Simulation summary

Calculations on L12 Ni3Pt (biaxial ε∥ = -2%, (110) plane) with PET-OMat-S (machine-learned potential) yield a minimum optical phonon frequency ω_min at the Γ point (imaginary modes negative) of 152.3 cm-1. With GGA-PBEsol, we obtain for Cu3Pt in R-3m a minimum optical phonon frequency ω_min at the Γ point (imaginary modes negative) of -45.02 cm-1. Calculations on VW3 in No. 63 with MACE-MPA-0 (machine-learned potential) yield a minimum optical phonon frequency ω_min at the Γ point (imaginary modes negative) of 122.3 cm-1. Calculations on PRuSe in No. 14 (at 3 gigapascals) with PET-MAD-S 1.6 (machine-learned potential) yield a minimum optical phonon frequency ω_min at the Γ point (imaginary modes negative) of 131.1 cm-1. With GGA-PBEsol, we obtain for YAgZn2 in Fm-3m a minimum optical phonon frequency ω_min at the Γ point (imaginary modes negative) of 108.5 cm-1. Calculations on Cu3Au-type Pt3Sn (biaxial ε∥ = -2%, (001) plane) with rev-vdW-DF2 yield a minimum optical phonon frequency ω_min at the Γ point (imaginary modes negative) of 81.05 cm-1. Calculations on GeO2 (germania) in No. 33 (+1% strain along the [100] axis, no transverse cell relaxation) with GGA-PBEsol yield a minimum optical phonon frequency ω_min at the Γ point (imaginary modes negative) of 85.92 cm-1, an ε∞ (isotropic average) of 2.867 and a static refractive index n(0) averaged over directions of 1.693. Experiment gives unstrained GeO2 (P42/mnm) an electronic permittivity of 4.1 (in the basal plane). Experiment gives unstrained GeO2 (quartz, P3121) a refractive index of 1.735. With r²SCAN, we obtain for Cr2Co in Fd-3m a minimum optical phonon frequency ω_min at the Γ point (imaginary modes negative) of 141.2 cm-1. With MEAM (force field), we obtain for CaF2-type platinum dialuminide (ε_[111] = +2.4%, uniaxial) a minimum optical phonon frequency ω_min at the Γ point (imaginary modes negative) of 306.4 cm-1. With GGA-PBEsol, we obtain for AlGaN2 in No. 115 (at 7.5 gigapascals) a minimum optical phonon frequency ω_min at the Γ point (imaginary modes negative) of 161.7 cm-1, a mean κ_lat (T = 300 K) of 125.2 W m⁻¹ K⁻¹, a κL perpendicular to c at 300 K of 145.2 W m⁻¹ K⁻¹, a lattice thermal conductivity κL along c at 300 K of 85.15 W m⁻¹ K⁻¹ and a directionally averaged lattice thermal conductivity at 300 K without isotope scattering of 135.2 W m⁻¹ K⁻¹. With LDA, we obtain for B33 NiTi (biaxial ε∥ = -1.5%, (001) plane) a minimum optical phonon frequency ω_min at the Γ point (imaginary modes negative) of 158.7 cm-1. Calculations on SrTiO3 (STO) in No. 11 (ε_[001] = +3%, uniaxial) with GGA-PBEsol yield a minimum optical phonon frequency ω_min at the Γ point (imaginary modes negative) of 60.72 cm-1, an ε∞ (isotropic average) of 3.570 and a static refractive index n(0) averaged over directions of 1.889. Experiment gives unstrained SrTiO3 (Pm-3m) an electronic permittivity of 6.1 (from refractive index squared) and a refractive index of 2.49 (average index). Calculations on Al2GaN3 in No. 186 (at 8 gigapascals) with GGA-PBEsol yield a minimum optical phonon frequency ω_min at the Γ point (imaginary modes negative) of 86.25 cm-1, a mean κ_lat (T = 300 K) of 170.6 W m⁻¹ K⁻¹, a κL perpendicular to c at 300 K of 207.0 W m⁻¹ K⁻¹, a lattice thermal conductivity κL along c at 300 K of 97.70 W m⁻¹ K⁻¹ and a directionally averaged lattice thermal conductivity at 300 K without isotope scattering of 179.8 W m⁻¹ K⁻¹. With r²SCAN, we obtain for AuIn2Pd in No. 123 a minimum optical phonon frequency ω_min at the Γ point (imaginary modes negative) of 51.89 cm-1. With HISS, we obtain for IrNiIn4 in P4/mmm (on the lattice of IrNiSn4) a minimum optical phonon frequency ω_min at the Γ point (imaginary modes negative) of 88.19 cm-1. With r²SCAN, we obtain for YInO3 (yttrium indium oxide) in No. 194 a minimum optical phonon frequency ω_min at the Γ point (imaginary modes negative) of -32.27 cm-1.